We ran PBE on hexagonal Al1 Ti5 [P-62m, #189] and found that its theoretical density is 4.350 g/cm^3, its mean nearest-neighbour (NN) spacing is 2.833 Å, its unit cell dimension a is 5.028 Å, its c is 4.643 Å, its average bond length from Ti to its 12 closest atoms is 2.887 Å and its average bond length from Al to its 12 closest atoms is 2.866 Å.
We ran r2SCAN on CaLa2SnO6 [R-3] and found that its calculated direct band gap is 5.11 eV.
When cubic Ba1 Mn1 Na1 O6 Ru1 [F-43m, #216] is calculated with r2SCAN, the theoretical density is 5.95 g/cm^3, the cohesive energy E_c is 4.86 eV per atom and the density of states at the Fermi level is 0.16 per eV per atom.
When trigonal Fe2 Mn2 O9 Ta2 [P-3c1, #165] is calculated with PBE+U, the largest single-site spin moment (m_max) is 4.590 Bohr magnetons.
When monoclinic Ca4 Ge4 Tl3 [C2/m, #12] is calculated with r2SCAN, the E_f is -0.47 eV per atom.
We ran r2SCAN on hexagonal Li1 Na1 S1 [P-62m, #189] and found that its net spin moment is 0.00 μ_B/atom.
When cubic Fe2 Ir1 Si1 [F-43m, #216] is calculated with r2SCAN, the theoretical density is 11.31 g/cm^3, the signed distance to the hull of all other phases (positive above) is 7 meV/atom, the cohesive energy E_c is 5.65 eV per atom and the density of states at the Fermi level is 0.41 per eV per atom.
When demicheleite-(Cl) (BiSCl) [Pnma] is calculated with HSE06+D3, the calculated direct band gap is 2.58 eV, the theoretical density is 6.26 g/cm^3 and the signed distance to the hull of all other phases (positive above) is -27 meV/atom. Measurements on it find a band gap of 1.89 eV (SbSI type) and a density of 6.04 g/cm³ (298 K, X-ray).
We ran PBE+D3(BJ) on a sheet of MoSSe [P63mc] (2 layers) and found that its cleavage energy E_cl is 0.61 J m-2.
When Au [Fm-3m] (at 1.5 GPa) is calculated with MS2, the atomic volume is 16.8 Å^3/atom. When Au (Fm-3m) at ambient pressure is measured, the volume is 16.88 Å³/atom (293 K, diffraction).
We ran a calculation of effective masses (r2SCAN on HSE06+D3's structure, without spin-orbit coupling) on rhombohedral Mo2 Te6 W1 [R3m, #160] and found that its average hole effective mass is 1.94 m0, its electron density-of-states effective mass is 1.43 m0, its m*_e along the lightest axis is 0.39 m0, its heaviest principal electron mass is 0.46 m0, its splitting between the lowest and next conduction bands at the conduction band minimum is 0.57 eV and its m*_DOS,h is 2.02 m0.
When monoclinic I1 N1 O5 [Cm, #8] (wavelength: 800) is calculated with crystal optics for second-harmonic generation (r2SCAN+rVV10's bands, shifted to HSE06's gap), the SHG walk-off angle (best PM direction, 800 nm fundamental) is 2.7 deg, the birefringence at 800 nm is 0.122 and the minimum phase-matchable second-harmonic wavelength λ_SH is 359 nm.
We ran r2SCAN on monoclinic Fe2 N3 Sr1 [Cc, #9] and found that its maximum local magnetic moment is 2.98 Bohr magnetons, its magnetization is 0.00 T and its Fermi-level spin polarization magnitude is 0.0 %.
We ran anisotropic Eliashberg theory in PBEsol on HgCdPb3 [I4mm] and found that its T_c (aniso. Eliashberg) is 3.6 K.
When orthorhombic F3 Li2 Na1 [Cmc2_1, #36] is calculated with an optimally tuned hybrid, the calculated band gap is 12.82 eV.
We ran HSE06 on monoclinic Ge2 Sb1 Te2 [Cm, #8] and found that its calculated band gap is 0.35 eV.